Simulation summary

Compound  Space group  Case  Functional  Result  expt.
Bi2NiSiS6  P2_1/c  -  PET-MAD, harmonic, on a structure that the potential relaxed and DFT didn't  MLIP ratio of the top to the bottom of the first phonon gap (1 if gapless) 1.03; vibrational zero-point energy calculated with a machine learning force field 40.6 meV per atom; MLIP vibrational entropy S_vib at 298 K 315 J/(mol K)  -
ZrTi2Mn intermetallic  P4/mmm  -  DFT-r2SCAN  energy above the ground-state hull 60 meV per atom; crystal binding energy relative to isolated atoms 4.58 eV/atom; electronic density of states at the Fermi level N(EF) 1.05 per eV per atom; unrenormalised electronic heat capacity coefficient 9.88 mJ/(mol K²); crystallographic density Dx 6.04 g/cm³  -
fluorcaphite (SrCa4(PO4)3F)  -  -  DFT-r2SCAN  CV at 50 K 57 J/(mol K); CV at 100 K 166 J/(mol K); CV at 200 K 298 J/(mol K); CV at 298 K 368 J/(mol K); CV at 600 K 464 J/(mol K); CV at 1000 K 500 J/(mol K)  -
iridium cobalt silicide (IrCo3Si2)  Pmc2_1  -  PBEsol+DMFT  electronic heat capacity coefficient 19.512 mJ/(mol K²)  -
vanadium telluride (V3Te)  Pm-3n  -  r²SCAN+DMFT at 600 K with a fixed double counting  percentage of magnetic-ion-derived states at the poorer edge of the DMFT gap Eg, reported as 0 if Eg is zero or set by a wide band 0.00 %; electronic heat capacity coefficient by DMFT 7.2 mJ/(mol K²)  -
ordered La3Mg0.5Zn0.5  I4/mmm  -  DFT-r2SCAN  energy above the ground-state hull 20 meV per atom; crystal binding energy relative to isolated atoms 3.46 eV/atom; electronic density of states at the Fermi level N(EF) 0.75 per eV per atom; unrenormalised electronic heat capacity coefficient 7.04 mJ/(mol K²); crystallographic density Dx 5.67 g/cm³  -
Y3VFe8  R3m  -  DFT-r2SCAN  energy above the ground-state hull 74 meV per atom; crystal binding energy relative to isolated atoms 4.51 eV/atom; electronic density of states at the Fermi level N(EF) 0.40 per eV per atom; unrenormalised electronic heat capacity coefficient 11.3 mJ/(mol K²); crystallographic density Dx 6.69 g/cm³  -
lithium barium aluminum germanide (LiBa2AlGe2)  Ibam  -  r²SCAN+rVV10, quasi-harmonic to first order, at constant pressure, with the electrons' part, if any  CP (r²SCAN, T = 300 K) 143.4 J/(mol K)  -
SrSnP  P4/nmm  -  DFT-r2SCAN  superconducting gap parameter Δ 0.21 meV; relative spread of SC gap values 64 %; London penetration depth λL 60 nm; ξ 520 nm; Sommerfeld constant γ including the electron-phonon factor (1 + λ) 3.2 mJ/(K² mol of formula units); N(EF) for both spins 0.29 per eV per atom  Sommerfeld coefficient 2.769 mJ/(mol K²) (by heat capacity, on a single crystal)
Ag2HgSiSeS3  Cm  -  DFT-r2SCAN  CV at 50 K 77.6 J/(mol K); CV at 100 K 122.4 J/(mol K); CV at 200 K 165.6 J/(mol K); CV at 298 K 181.6 J/(mol K); CV at 600 K 194.4 J/(mol K); CV at 1000 K 197.6 J/(mol K)  -
RhNi4 intermetallic  I4/mmm  +2% biaxial strain in the (001) plane  PBEsol+DMFT  electronic heat capacity coefficient 56.55 mJ/(mol K²)  -
titanium sulfide (Ti5S4)  I4/m  -  PBEsol+DMFT  electronic heat capacity coefficient 20.727 mJ/(mol K²)  -